Computed values

Hf$_{2}$Sn in #139, (001) biaxial strain, ε = -1.5% by WC -> average band velocity magnitude at E$_{F}$ 3.338 10⁵ m/s
rutile-type IrO$_{2}$, under +2.25% shear between [100] and [001] by r2SCAN meta-GGA -> average nearest-neighbor distance ⟨d$_{NN}$⟩ 1.958 angstrom, shortest center-to-vertex distance in the Ir coordination polyhedron 1.958 angstrom, maximum first-shell Ir–neighbour separation r$_{max}$ 1.999 angstrom
CoPdTa in #12 by r2SCAN meta-GGA -> absolute value of eQV_zz/h at the cobalt nucleus 5.76 MHz, highest Co NQR frequency 1.23 MHz, principal EFG component V$_{zz}$ at the Pd site -3.60 ×10²¹ V/m², palladium electric field gradient (EFG) asymmetry parameter 0.48, absolute value of eQV_zz/h at the palladium nucleus 57.4 MHz, highest Pd NQR frequency 16.5 MHz
NbO$_{4}$Sc in #15 by HSE06 hybrid DFT -> theoretical energy band gap 4.93 eV [measured: NbO4Sc (P2/c): optical gap 4.8 eV (from a fit with excitons, not a Tauc plot, at room temperature, by diffuse reflectance, on a powder)]
Mg2Ag12Ga7 in P-3 by r2SCAN meta-GGA -> principal EFG component V$_{zz}$ at the Mg site -0.33 ×10²¹ V/m², magnesium electric field gradient (EFG) asymmetry parameter 0.00, absolute value of eQV_zz/h at the magnesium nucleus 1.57 MHz, highest Mg NQR frequency 0.470 MHz
AlB$_{12}$Mg$_{3}$Ti$_{2}$ in #183, spin-orbit: if heavy by r2SCAN with the coupling to phonons -> Sommerfeld coefficient γ (r2SCAN, SOC-corrected where applicable) 6.79 mJ/(mol K²)
LiTcO$_{4}$·3H$_{2}$O in #186 by r2SCAN+rVV10 -> electron band mass 21.00 m0
WSe2, Cu migration by the interstitial mechanism, bulk 2H, charge +1 by HSE06 hybrid DFT (remark: this method missed its lab check) -> activation energy for migration in the (0 0 1) plane 0.43 eV
Ba3AlF9 in Pnma, interstitial H, in the growth that favours it most by r2SCAN with HSE06 band edges -> defect formation energy at the valence band maximum (q = +1) -3.32 eV, defect formation energy at the valence band maximum (q = 0) 3.26 eV, defect formation energy at the valence band maximum (q = -1) 8.35 eV
MoRuV$_{3}$ in #12 by r2SCAN meta-GGA -> shear modulus 110 GPa, Young's modulus 288 GPa, lateral contraction ratio ν 0.30, volumetric mass density 8.51 g/cm³, K 246 GPa, universal anisotropic index 0.34
ordered Cd$_{0.5}$Zn$_{0.5}$Se in #31, neutral V$_\text{Se}$ (next to 3 Cd and 1 Zn), 32-atom host supercell, chemical potentials taken from the elemental phases by DFT-LDA (remark: doubtful: it includes the strain energy of another functional's geometry) -> ΔE$_{f}$ 2.79 eV
Ta4NbRu in Cmmm by r2SCAN meta-GGA -> Fermi-level density of states g(E$_{F}$) in the presence of SOC 0.69 per eV per atom, cohesion energy calculated with SO coupling 7.33 eV atom⁻¹
ordered TiFeCoIn$_{0.5}$Al$_{0.5}$ in #115 by r2SCAN meta-GGA -> ε$_{2}$ at 0.5 eV excluding the intraband (Drude) term 92, ε$_{2}$ at 0.75 eV excluding the intraband (Drude) term 49, ε$_{2}$ at 1 eV excluding the intraband (Drude) term 35, ε$_{2}$ at 1.25 eV excluding the intraband (Drude) term 26, ε$_{2}$ at 1.5 eV excluding the intraband (Drude) term 18, ε$_{2}$ at 2 eV excluding the intraband (Drude) term 17
CuC$_{2}$NH$_{2}$Br in #2 by HSE06 hybrid DFT -> clamped-ion dielectric permittivity ε(∞) 3.61, refractive index n 1.90, birefringence 0.212, sub-gap reflectivity R 0.096, optical polarizability 10.3 Å³ per formula unit
D019 AlLa$_{3}$, (0001) face, AlLa3-terminated, with AlLa3 beneath by r2SCAN meta-GGA -> mean in-plane tensile surface stress 1.1 N/m
C$_{22}$H$_{24}$Cd$_{2}$N$_{6}$O$_{14}$ in #2 by HSE06 hybrid DFT -> theoretical energy band gap 4.09 eV